Simulation summary

Within r2SCAN, hexagonal SrCa$_4$InAl$_5$ (space group No. 187) (remark: metallic, and in good metals electrons carry most of the heat) is found to have a bulk over shear modulus of 1.71, a longitudinal sound speed of 5.10 km/s, a transverse sound speed of 2.92 km/s, a mean sound speed of 3.25 km/s, a Debye temperature of 325 K and a minimum lattice thermal conductivity of 0.69 W/(m K).
amorphous Ge20Sb20Sn13S47 was studied in r2SCAN with HSE06's shift (remark: a learned potential made the glass; this method failed a lab check: Tauc gap, between like materials), where its theoretical Tauc gap equals 0.945 eV.
cubic holmium titanate (Ho$_2$Ti$_2$O$_7$) (space group No. 227) was studied in r2SCAN, where its shear modulus equals 114 GPa, its Young's modulus equals 289 GPa, its Poisson ratio equals 0.27, its density equals 7.03 g/cm³, its hydrostatic bulk modulus equals 210 GPa and its universal anisotropy index equals 0.02. Experiment gives it a density of 6940 kg/m³ and a bulk modulus of 213 GPa (high-pressure X-ray diffraction).
B4CN4 (space group P3m1) was studied in r2SCAN+rVV10, where its shear modulus equals 415 GPa and its Young's modulus equals 923 GPa.